Cu₂ZrSn₂S₅ (C2/m, No. 12) by r²SCAN => incompressibility 42 GPa
Ti₂Si₂O₇ (P1̄, No. 2) by r2SCAN+U => incompressibility 171 GPa
NiPt5Fe2 (I4/mmm) by EAM (force field) => incompressibility 241 GPa
YPd₂Cu₃ (P6/mmm, No. 191) by r²SCAN => incompressibility 135 GPa
NiMn₃Cr₂(PO₄)₆ (P1, No. 1) by r2SCAN+U => incompressibility 151 GPa
Zr₃Al₂ (P4₂/mnm, No. 136) by r²SCAN => incompressibility 111 GPa
Bi12CuIn3O28 (C2) by r²SCAN => incompressibility 103 GPa
Fr₂KInH₂F₄ (I4/mmm, No. 139) by PET-MAD-S 1.6 (machine-learned potential) => incompressibility 30 GPa
SmMg₂Cu₉ (P6₃/mmc, No. 194) by r²SCAN => incompressibility 111 GPa
SrCo₂GeN (Cmcm, No. 63) by r²SCAN => incompressibility 108 GPa
RbAgCeF₆ (P312, No. 149) by r²SCAN => incompressibility 20 GPa
LaAg₆Ga₂ (P4/mmm, No. 123) by r²SCAN => incompressibility 89 GPa
HfGe₄SiN₈ (R3m, No. 160) by PBEsol => incompressibility 222 GPa
VMnCd (I4mm, No. 107) by MACE-MPA-0 (machine-learned potential) => incompressibility 95 GPa
Y3Zr5O3N4 (R3m) by r²SCAN => incompressibility 180 GPa
Sc₂MgIr₂ (Immm, No. 71) by r²SCAN => incompressibility 128 GPa
Hf₆CoGe₂ (P6̄2m, No. 189) by r²SCAN => incompressibility 139 GPa
Zn₂SnO₄ (P4₁22, No. 91) by r²SCAN => incompressibility 164 GPa [observed: Zn2SnO4 (inverse cubic spinel, Fd-3m): bulk modulus = 150 GPa (300 K, high-pressure synchrotron powder XRD)]
La₃CuAg₂In₃ (P6̄2m, No. 189) by r²SCAN => incompressibility 64 GPa
MnFe2Co3 (P4/mmm) by r²SCAN => incompressibility 207 GPa
RhB₈ (P3̄m1, No. 164) by r²SCAN => incompressibility 225 GPa
La2Mg3Zn3 (R3m) by r²SCAN => incompressibility 51 GPa
PbPtS (P2₁3, No. 198) by r2SCAN+rVV10 => incompressibility 118 GPa
GaAlSe₂ (P6̄m2, No. 187) by PET-OMAD-S+D3(BJ) (machine-learned potential) => incompressibility 39 GPa
orthorhombic OsB₂ by r2SCAN, Reuss's bound at 300 K => incompressibility 309 GPa [observed: bulk modulus = 343 GPa (equation of state)]
Mg₃AlSn₄ (Pmmm, No. 47) by PET-MAD-S 1.6 (machine-learned potential) => incompressibility 46 GPa
Hf2Zr2Pd (C2/m) by r²SCAN => incompressibility 117 GPa
Sr2TlTaO6 (Fm-3m) by PBEsol => incompressibility 148 GPa
kotulskite (PdTe) by r2SCAN+rVV10 => incompressibility 111 GPa
Ta₂NiGa₃ (P6₃/mmc, No. 194) by r²SCAN => incompressibility 191 GPa
LuSc₃N₂O₃ (Cm, No. 8) by PBEsol => incompressibility 148 GPa
NiV₃(PO₄)₄ (Pm, No. 6) by r2SCAN+U => incompressibility 68 GPa